Computed values

SnVO(PO4) [P-1] was studied in r2SCAN+U, where its magnetic moment equals 0.0 μB per atom.
alpha-titanium silicon carbide was studied in r2SCAN (remark: metallic, and in good metals electrons carry most of the heat), where its electronic thermal conductivity κ_e at 300 K estimated using the Wiedemann-Franz law equals 39 W/(m·K), its bulk-to-shear modulus ratio equals 1.31, its longitudinal wave speed c_L equals 9.31 km/s, its transverse speed of sound equals 5.73 km/s, its mean sound speed equals 6.32 km/s, its Debye temperature θ_D equals 822 K and its κ_L,min equals 2.2 W/(m·K). Experiment gives Ti3SiC2 (P63/mmc) a longitudinal speed of sound of 9.19 km/s (at room temperature, by resonant ultrasound spectroscopy, on a polycrystal), a transverse speed of sound of 5.61 km/s (polycrystal), a mean speed of sound of 6.2 km/s (polycrystal) and a Debye temperature of 608 K (312 MAX phase, diffraction).
Within r2SCAN, against HSE06's band edges, a niobium-on-silver substitution (Nb_Ag) in Ag2GeSeS2 [Cmc2_1] is found to have an E_C − E_D of 0.43 eV, an acceptor CTL w.r.t. VBM of 1.45 eV and a deepest defect level measured from the nearest band edge of 0.57 eV.
Li4Zn2SiGeS8 [C2] was studied in LDA (remark: doubtful: it includes the strain energy of another functional's geometry), where its enthalpy of formation equals -1.1 eV per atom.
V2MnRh9 [P4/mmm] was studied in r2SCAN, where its closest V–Rh contact distance equals 2.60 Å, its closest Rh–Rh contact distance equals 2.65 Å and its closest Mn–Rh contact distance equals 2.68 Å.
Within r2SCAN + SOC, free holes in CsAg3Se2 [C2/m] (remark: The undoped crystal's own electrons and holes change the coefficient by 10 μV/K or more up to 10¹⁸ per cm³ at 600 K and up to 10¹⁹ at 900 K, and the second set's often at heavier doping and lower temperature too. Those values, of which some even have their sign reversed, hang on the gap, and on giving electrons and holes the same relaxation time. r2SCAN usually makes a gap too narrow. HSE06 gives these bands a gap of 0.94 eV) is found to have a maximum PF/τ at 300 K of 9.4 ×10¹⁰ W/(m K² s), a maximum PF/τ at 600 K of 19 ×10¹⁰ W/(m K² s) and a maximum PF/τ at 900 K of 33 ×10¹⁰ W/(m K² s).
RhClI2 [C2/m] was studied in LDA, where its computed energy gap equals 0.8 eV.
Within r2SCAN+rVV10, BaLaAgTeS2 [Cmcm] is found to have an energy above the convex hull of 91 meV per atom, a cohesive energy of 4.81 eV per atom, a density of 5.27 g/cm^3 and a spin-orbit-corrected formation energy per atom of -1.763 eV per atom.
Electron carriers in cesium uranyl bromide [P2_1/c] was studied in HSE06 + SOC (remark: The electrons are so heavy that they may hop rather than move in bands, which the calculation assumes), where its maximum PF/τ at 300 K equals 0.35 ×10¹⁰ W/(m K² s), its maximum PF/τ at 600 K equals 0.19 ×10¹⁰ W/(m K² s) and its maximum PF/τ at 900 K equals 0.13 ×10¹⁰ W/(m K² s).
Within r2SCAN, CrPd14Cu [P4/mmm] is found to have an average volume per atom of 15 Å3/atom.
A neutral Al-on-In antisite in InGa2Al3P6 [P3m1] (48-atom cell) was studied in PBEsol, where its computed largest eigenvalue gap in the neighborhood of the Fermi level equals 1.324 eV and its computed energy separation between the highest filled and lowest empty states equals 1.324 eV.
NaCl-type PaAs(100) on a fcc cobalt(100) substrate was studied in r2SCAN+rVV10, where its ideal work of separation (W_sep) equals 2.97 J m⁻², its shortest nearest-neighbour distance across the interface equals 2.29 Å and its work function of PaAs minus that of Co equals -1.01 eV.
MgBe2ZnSe2S2 [P2] was studied in PET-OMat-S (machine-learned potential), where its enthalpy of formation equals -0.9 eV per atom.
Cu substituting for Co in CoIn5 [I4/mcm] (1 in 4) was studied in LDA, where its electronic DOS in a window of about ±0.4 eV centered on the Fermi energy equals 0.469 states/eV per atom.
Within r2SCAN+rVV10, C7H15F6N2O2P [P2_1] is found to have a V_zz at the P nucleus of 0.52 ×10²¹ V/m² and a η_Q(P) of 0.66.
Electron carriers in BaMg2FeH8 [P-3m1] was studied in HSE06 + SOC, where its maximum PF/τ at 300 K equals 12 ×10¹⁰ W/(m K² s), its maximum PF/τ at 600 K equals 33 ×10¹⁰ W/(m K² s) and its maximum PF/τ at 900 K equals 56 ×10¹⁰ W/(m K² s).
Within r2SCAN, MnNbPdSe4 [Cm] is found to have a G of 27.6 GPa, a tensile modulus of 69.4 GPa, a Poisson's ratio ν of 0.26, a density of 6.45 g/cm^3, a bulk modulus of 42.7 GPa and a universal anisotropy index A^U of 0.83.
Free holes in Ba2YCu5S6 [C2/m] was studied in r2SCAN + SOC (remark: The undoped crystal's own electrons and holes change the coefficient by 10 μV/K or more up to 10¹⁸ per cm³ at 900 K, and the second set's often at heavier doping and lower temperature too. Those values hang on the gap, and on giving electrons and holes the same relaxation time. r2SCAN usually makes a gap too narrow. HSE06 gives these bands a gap of 1.83 eV), where its Seebeck coefficient at 300 K and a carrier concentration of 1e+18 cm⁻³ equals 520 μV/K, its Seebeck coefficient at 300 K and a carrier concentration of 1e+19 cm⁻³ equals 324 μV/K, its Seebeck coefficient at 300 K and a carrier concentration of 1e+20 cm⁻³ equals 148 μV/K and its Seebeck coefficient at 300 K and a carrier concentration of 1e+21 cm⁻³ equals 52 μV/K.
Nb3TiSi2Sn2 [P-3m1] (P-3m1 ordering, 20% unlike pairs) was studied in MACE-MPA-0 (machine-learned potential), where its Voigt–Reuss–Hill shear modulus equals 66.00 GPa, its E_Hill equals 168.6 GPa, its maximum zone-centre phonon frequency ω_max of the modelled cell equals 371.0 cm^-1, its energy relative to the ordered P3m1 structure equals 0.099 meV per atom, its Poisson's ratio (Voigt–Reuss–Hill average) equals 0.277 and its isotropic aggregate V_P equals 5.610 km/s.
Free holes in germanium telluride [Pnma] was studied in HSE06 + SOC, where its maximum PF/τ at 300 K equals 6.2 ×10¹⁰ W/(m K² s), its maximum PF/τ at 600 K equals 19 ×10¹⁰ W/(m K² s) and its maximum PF/τ at 900 K equals 35 ×10¹⁰ W/(m K² s).
VCuAs [P4/nmm] was studied in LDA, where its electronic DOS in a window of about ±0.4 eV centered on the Fermi energy equals 0.594 states/eV per atom.
Within SevenNet-0 (machine-learned potential), MgRuIn2 [Cmcm] is found to have a lowest ω_opt(Γ) (< 0 if imaginary) of 50.55 cm^-1.
the LaIr2InN(021) surface [Cmcm] was studied in r2SCAN, where its surface energy γ equals 1.2 J m⁻².
Mg3HgO4 [Cmmm] was studied in HSE06, where its optical permittivity ε_opt equals 3.93, its refractive index equals 1.98, its optical birefringence equals 0.027, its reflectance in the transparent region below the gap equals 0.109 and its high-frequency polarizability α_∞ equals 10.1 Å³ per formula unit.
K3TmNb2O8 [P-3m1] was studied in r2SCAN shifted to the HSE06 gap (remark: 4f levels left out), where its direct absorption edge (α = 1 μm⁻¹) equals 6.07 eV, its computed E_onset − E_g equals 0.09 eV, its direct absorption edge (α = 10 μm⁻¹) equals 6.46 eV, its absorption coefficient at 589 nm from direct transitions equals 0.00 per μm and its ideal solar cell efficiency η (thickness L = 0.5 μm, direct absorption) equals 0.0 %.
Within HSEsol, Sr7CdGa16Te16Se16 [P2] is found to have an average volume per atom of 29 Å3/atom.
Within r2SCAN, Nb2Ru3Pt3 [Pmmm] (remark: metallic, and in good metals electrons carry most of the heat) is found to have a bulk-to-shear modulus ratio of 1.69, a longitudinal wave speed c_L of 5.89 km/s, a transverse speed of sound of 3.39 km/s, a mean sound speed of 3.76 km/s, a Debye temperature θ_D of 455 K and a κ_L,min of 1.2 W/(m·K).
CsLiZnO2 [I-4m2] was studied in PET-OMAD-S (machine-learned potential), where its lowest ω_opt(Γ) (< 0 if imaginary) equals 11.92 cm^-1.
Within r2SCAN+rVV10, Ba8SrSb6 [R-3] is found to have an energy above the convex hull of 35 meV per atom, a cohesive energy of 3.69 eV per atom, a density of 4.89 g/cm^3 and a spin-orbit-corrected formation energy per atom of -1.262 eV per atom.
Within vdW-DF3-opt1, a (101)-oriented slab of Mg5Zr4 (thickness ≈ 8 Å, indexed as {103} in the underlying tetragonal cell) is found to have an electronic DOS in a window of about ±0.2 eV centered on the Fermi energy of 1.132 states/eV per atom.
Within r2SCAN, the 121Sb Mössbauer spectrum of CrAu14Sb [Amm2] is found to have an isomer shift at Sb nuclei (InSb standard) of -1.99 mm/s, an antimony nuclear quadrupole coupling e²Qq of 10.11 mm/s, a V_zz at the Sb nucleus of -23.1 ×10²¹ V/m² and a η_Q(Sb) of 0.08.
Within r2SCAN+rVV10, orthorhombic disilicon dinitride oxide (010) on a rhombohedral yttrium oxyfluoride (0001) substrate is found to have an ideal work of separation (W_sep) of 1.36 J m⁻², a shortest nearest-neighbour distance across the interface of 1.66 Å and an interface dipole of 1.87 eV.